| crystal | symmetry | case | method | remark | result | measured |
|---|---|---|---|---|---|---|
| SnAlCa2 | P2_1/m, monoclinic | - | r2SCAN meta-GGA | - | elastic stiffness constant C44 35.4 GPa; elastic stiffness constant C55 21.6 GPa; elastic stiffness constant C66 32.7 GPa; elastic stiffness constant C15 -8.0 GPa; elastic stiffness constant C25 0.2 GPa; elastic stiffness constant C35 1.2 GPa | - |
| Sc6O(10-10) surface | P-31m, trigonal | top layer 2 Sc, then Sc2O | r2SCAN meta-GGA | - | surface formation energy 1.37 J/m2 | - |
| InIr2Sr6 | Immm, orthorhombic | - | r2SCAN meta-GGA | - | mean Bader charge on strontium atoms 1.13 e; mean Bader charge on iridium atoms -1.98 e; mean Bader charge on indium atoms -2.17 e | - |
| In4LaBa3 | P4/mmm, tetragonal | - | r2SCAN meta-GGA | - | main component Vzz of the EFG tensor at La 10.1 ×10²¹ V/m²; η of the EFG at La 0.00; magnitude of CQ(La) 50.3 MHz; highest nuclear quadrupole resonance frequency of lanthanum 10.8 MHz | - |
| GaSe (0001) [P6_3/mmc]/tetragonal CuGaS2 (101) heterojunction | - | - | r2SCAN+rVV10 with HSE06 band edges | - | Ev(GaSe) - Ev(CuGaS2) 0.405 eV; Ec(GaSe) - Ec(CuGaS2) 0.0149 eV | - |
| Ir2UGe2 | I4/mmm, tetragonal | +1% (001) biaxial strain | optB86b-vdW | not the ground state | total magnetic moment per atom 0.43 Bohr magnetons per atom | - |
| NiMg6 | P-1, triclinic | - | r2SCAN meta-GGA | - | heat of formation -0.02 eV per atom | - |
| cubic FeNi3 (111) deposited on hexagonal Al5C3N (0001) | - | - | r2SCAN+rVV10 with HSE06 band edges | this method failed a lab check: a barrier's change between two metals on one substrate | electron barrier height 0.66 eV; hole barrier height 1.64 eV | - |
| InAs0.8125Sb0.1875/Al0.375Ga0.625Sb heterojunction grown on InAs(001) | - | - | HSE06+SOC | - | Ec(Al0.375Ga0.625Sb) - Ec(InAs0.8125Sb0.1875) 1.180 eV; Ev(InAs0.8125Sb0.1875) - Ev(Al0.375Ga0.625Sb) -0.228 eV; calculated Eg(InAs0.8125Sb0.1875) 0.112 eV; calculated Eg(Al0.375Ga0.625Sb) 1.064 eV | - |
| CrNaF4 | P2_1/c, monoclinic | - | r2SCAN+U | - | cell volume per atom 12.4 Å³/atom | volume = 12.66 Å³/atom (diffraction) |
| Mn6Hf2B | Fm-3m, cubic | - | vdW-DF2 | - | average DOS within approximately ±0.2 eV of the Fermi level 1.034 states/eV per atom; DOS spin polarization near EF -32.22 %; largest on-site spin moment 1.861 μB | - |
| MgGa2SnO6 | R3 | electrons | r2SCAN+SOC | - | maximum power factor divided by relaxation time at 300 K 2.1 ×10¹⁰ W/(m K² s); maximum power factor divided by relaxation time at 600 K 5.9 ×10¹⁰ W/(m K² s); maximum power factor divided by relaxation time at 900 K 11 ×10¹⁰ W/(m K² s) | - |
| NaCd2InSe4 | I-42m | - | DFT (PBEsol) | - | Debye characteristic temperature from elastic data 163.3 K | - |
| GaNbLa | P4/nmm, tetragonal | - | r2SCAN meta-GGA | - | shortest Nb–Ga bond length 2.80 Å; shortest La–Ga bond length 3.08 Å | - |
| Al3RuTh2 | P6_3/mmc, hexagonal | - | r2SCAN meta-GGA | - | compression modulus 109 GPa | - |
| GePtS3Se | C2/m, monoclinic | - | PET-OMAD-S (machine-learned potential) | - | compression modulus 52 GPa | - |
| MnCe3Tl4S8 | R-3m, rhombohedral | - | r2SCAN+rVV10 | - | maximum sphere-projected spin moment 4.44 μB | - |
| Pt3NiLa4 | Pmm2, orthorhombic | - | r2SCAN meta-GGA | metallic, and in good metals electrons carry most of the heat | B/G 3.96; speed of sound (longitudinal) 3.28 km s⁻¹; shear sound velocity 1.43 km s⁻¹; average speed of sound 1.61 km s⁻¹; θD 164 K; minimum lattice thermal conductivity 0.40 W m⁻¹ K⁻¹ | - |
| La2MnTiS6 | P21/c | - | r2SCAN and HSE06 | - | static relative permittivity 48.7 | - |
| anatase TiO2 | - | - | r2SCAN+rVV10 | - | heat of formation -3.37 eV per atom | formation enthalpy = -941.4 kJ/mol (anatase, 298 K) |
| Ni3Sn-type CdMg3 | - | - | vdW-DF2 | - | a 6.395 Å; c-axis length 5.183 Å | a = 6.26, c = 5.07 Å (D0_19, phase below 160 °C) |
| GaMgTe3 | P2_1/m, monoclinic | - | r2SCAN+rVV10 | - | DOS(EF) (with SOC) 0.17 per eV per atom | - |
| AuCuRb2C4 | Pmmm, orthorhombic | at p = 1.5 GPa | MACE-MPA-0 (machine-learned potential) | - | cell volume per atom 23.5 Å³/atom | - |
| C8H12Cl2N6O4 | C2/c, monoclinic | - | r2SCAN+rVV10 | - | hole effective mass along [001] 3.7 m_0; hole effective mass along b 3.8 m_0 | - |